Crystal & Symmetry & Case & Functional & Remark & Result & measured \\
\hline
tetragonal aurous bromide & I4_1/amd & - & GW (G₀W₀@PBE) & - & calculated energy band gap 3.37 eV & - \\
tetragonal Cu2GaAlSe4 & P-42c & - & DFT (r2SCAN) & - & net magnetization 0.00 Bohr magnetons per atom & - \\
trigonal BaGaGeH & P3m1 & - & PET-OMAD-S (machine-learned potential) & - & bulk elastic modulus 45 GPa & - \\
trigonal In2AlN3 & P3m1 & - & DFT (PBEsol) & - & Debye temperature derived from elastic moduli 454.1 K & - \\
tetragonal ZrTaC2 & P4/mmm & - & DFT (LDA) & - & cell volume per atom 11.5 Å³ per atom & - \\
tetragonal TiRuGe(001) slab & P4/nmm & 18.2 Å slab & DFT (PBE) & - & calculated energy band gap 0.00 eV & - \\
anatase (titanium(IV) oxide) & - & - & DFT (PBEsol) & - & electron effective mass m* 0.56 m₀ & electron mass 1 m_e (anatase, single crystal) \\
monoclinic W2Re3Co3B4 & Pm & nonmagnetic calculation & DFT (r2SCAN) & - & crystal density 15.16 g/cm³; atomization energy per atom 6.67 eV per atom; DOS at the Fermi level 0.505 per eV per atom & - \\
hexagonal CuNbS2 & P6_3mc & - & hybrid DFT (HSE06) & - & calculated minimum direct energy gap 1.43 eV & - \\
hexagonal CsYS2 & P6_3/mmc & - & DFT (r2SCAN) & - & net magnetization 0.00 Bohr magnetons per atom & - \\
cubic dicalcium plumbide & Fm-3m & - & DFT (PBE) & - & crystal density 4.28 g/cm³; energy above the convex hull of competing phases 39 meV/atom; atomization energy per atom 2.78 eV per atom & - \\
Rb5Sc3Mo2S10 & C2/m & - & hybrid DFT (HSE06) & - & calculated energy band gap 1.84 eV & - \\
ScAlN2 & P-4m2 & +2% biaxial strain in the (001) plane & GW (G₀W₀@PBE) & - & calculated energy band gap 3.10 eV & - \\
hauerite (manganese disulphide) & Pa-3 & - & hybrid DFT (HSE06) & - & calculated energy band gap 2.21 eV & band gap 2.0 eV (approximate value quoted from Zhou et al.) \\
trigonal La4Sn2BrCl3 & P3m1 & gap: HSE06, wavelength: 589, thickness: 500 & r²SCAN+rVV10 with independent particles and HSE06's gap, where absorption reaches 1 per μm & by direct transitions alone, 0.41 eV above the indirect gap & optical absorption edge taken at α = 1 μm⁻¹ 0.86 eV & - \\
CsNbO3 & I4/mmm & (110) surface & r²SCAN+rVV10 & - & γ_surf 0.31 J m-2 & - \\
tetragonal NiRhAl2 & P4/mmm & - & DFT (PBE) & - & frequency of the lowest Γ-point optical mode (negative values denote imaginary frequencies) 145.7 cm⁻¹ & - \\
orthorhombic ordered Sn0.5Ge0.5S & Pmc2_1 & - & DFT (r2SCAN) & - & electron effective mass m* 0.42 m₀ & - \\
tetragonal strontium hydride bromide & P4/nmm & - & r²SCAN+rVV10 & - & electron effective mass m* 0.52 m₀ & - \\
Pt3Rh/Pd(111) at −1% strain & - & - & PBE & - & centre of gravity of the d band -2.23 eV; energy of the most favorable exchange with the second layer -0.19 eV; signed deviation of OH from the scaling relation 0.14 eV; overpotential for the oxygen reduction reaction 1.03 V; η_HER 0.39 V & - \\
orthorhombic RbCaZrF7 & Cmcm & - & hybrid DFT (HSE06) & - & calculated energy band gap 8.45 eV & - \\
tetragonal TaTiC2 & P4/mmm & - & SCAN & doubtful & mean density of states in a window of roughly ±0.4 eV centred on EF 0.273 states/eV per atom & - \\
tetragonal BaMoO3 & P4/mbm & - & r²SCAN+U & - & crystal density 6.85 g/cm³; energy above the convex hull of competing phases 7 meV/atom & BaMoO3 (cubic perovskite, Pm-3m): density 7.08 g/cm³ (theoretical density) \\
HfSiC2 & P-4m2 & on the lattice of GeSiC2 & SCAN & - & mean density of states in a window of roughly ±0.2 eV centred on EF 0.055 states/eV per atom & - \\